crystal; space group; case; method; remark; result; measured
Hf6VRh5; Pmmn; -; r2SCAN meta-GGA; -; "electronic density of states N(E_F) with SO coupling 0.48 per eV per atom; cohesive energy with SOC 6.35 eV/atom"; -
Ni₆Sb₂P; P6̄2m; -; r2SCAN meta-GGA; -; "avg. Bader vol. (Ni) 11.6 Å3; avg. Bader vol. (Sb) 19.5 Å3; avg. Bader vol. (P) 12.4 Å3"; -
Ca3Co2O6; C2/c; (001) surface, ending in O over CaCo, from the bulk band edges; r2SCAN+U; -; surface electron affinity 3.39 eV; -
SrCa2P2; P-3m1; -; r2SCAN+rVV10; -; "dE_g/dP -32.4 meV/GPa; calculated band-gap deformation potential dE_g/d ln V 1.41 eV; calculated dE_g^dir/d ln V 0.24 eV; bulk modulus B 43.7 GPa"; -
ScPd₈Te₂ (scandium palladium telluride); Immm; -; r2SCAN meta-GGA; -; electronic density of states N(E_F) with SO coupling 0.59 per eV per atom; -
Ni3Sn; P63/mmc; -; GGA-PBEsol; -; cell volume per atom 12.4 Å³ per atom; volume 12.89 Å³/atom (diffraction)
amorphous Ge46As18Se36; -; -; r2SCAN+rVV10; "a learned potential made the glass; its conductivities tend to be high"; "Cahill-Pohl minimum thermal conductivity at room temperature 0.39 W/(m K); Cahill-Pohl lower limit to the thermal conductivity at high T 0.40 W/(m K); longitudinal acoustic velocity 2.98 km s⁻¹; transverse elastic wave velocity 1.69 km s⁻¹"; -
Pb₂CaNBi; P4/mmm; -; PET-OMat-S (machine-learned potential); -; "G_VRH 18.38 GPa; Young's modulus (Voigt–Reuss–Hill average) 49.31 GPa; elastic stiffness constant C11 70.14 GPa; elastic stiffness constant C12 40.15 GPa; elastic stiffness constant C13 37.17 GPa; elastic stiffness constant C33 101.0 GPa"; -
LaZn5Al7; Imm2; -; r2SCAN meta-GGA; -; "C44 24.2 GPa; C55 30.8 GPa; C66 33.4 GPa"; -
MnPtSi (manganese platinum silicide); F4̄3m; -; r2SCAN meta-GGA; -; bulk modulus K 140 GPa; -
Ti2ZnAl; P4/mmm; -; r2SCAN meta-GGA; -; "elastic shear modulus 74.7 GPa; E 184 GPa; Poisson coefficient 0.23; density 4.94 g/cm³; bulk modulus B 113 GPa; universal anisotropy index (5G_V/G_R + K_V/K_R − 6) 1.2"; -
Gd-Os compound Gd₂Os; Pnma; -; r2SCAN+rVV10; -; calculated band gap 0.00 eV; -
Mg-Zr-Cd compound Mg₂Zr₂Cd; I4/mmm; using the Mg₂Zr₂Zn cell parameters; r2SCAN meta-GGA; without LO-TO splitting; top zone-centre optical mode 299 cm⁻¹; -
Pd₂PuO₆ (palladium plutonium oxide); P3̄1m; -; r2SCAN meta-GGA; -; cell volume per atom 12.2 Å³ per atom; -
Cu₄O(PO₄)₂; P1̄; -; HSE06 hybrid DFT; -; "optical dielectric constant 3.37; refractive index 1.84; birefringence 0.116; reflectance R (hν < E_g) 0.087; electronic polarizability 17.9 Å³ per formula unit"; -
Sc₆Rh₅Si (scandium rhodium silicide); Cmmm; -; r2SCAN meta-GGA; -; cell volume per atom 16.8 Å³ per atom; -
Pd-Cu-Zn compound Pd₁₅CuZn₄; P4/mmm; -; r2SCAN meta-GGA; -; E_f -0.27 eV/atom; -
Mg11HfBeSi11As24; P1; -; r2SCANh; -; net magnetic moment μ 0.00 μB/atom; -
YZr₄O₉ (yttrium zirconium oxide); P1; (001) facet, O-terminated, with Zr and O beneath, from the bulk band edges; r2SCAN meta-GGA; -; surface electron affinity 2.25 eV; -
Ca-Au-In compound Ca₅Au₄In; P4/mmm; (110) facet, t_film = 10.1 Å; GGA-PBEsol; -; "mean nearest-neighbour (NN) spacing 2.995 angstrom; slab thickness between the outermost nuclei 7.981 angstrom; shortest nearest-neighbor distance 2.913 angstrom"; -
KMn₃AlO₈ (potassium manganese aluminum oxide); Cm; -; r2SCAN+U; -; "Néel temperature 61 K; T_ord (mean field) 111 K; width of the magnon spectrum 36 meV; lowest magnon velocity 1.2 km s⁻¹"; -
monoclinic PbSeO₄; -; -; r2SCAN meta-GGA; -; bulk modulus K 57 GPa; -
Cs₄NpS₄ (cesium neptunium sulfide); I4̄2m; -; r2SCAN+rVV10; -; energy offset ΔE to the next same-spin valence band 0.00 eV; -
Zn₂SiTe₄; I4̄2m; n-type conduction; r2SCAN + spin-orbit coupling; -; "(PF/τ)_max (300 K) 4.9 ×10¹⁰ W/(m K² s); (PF/τ)_max (600 K) 18 ×10¹⁰ W/(m K² s); (PF/τ)_max (900 K) 32 ×10¹⁰ W/(m K² s)"; -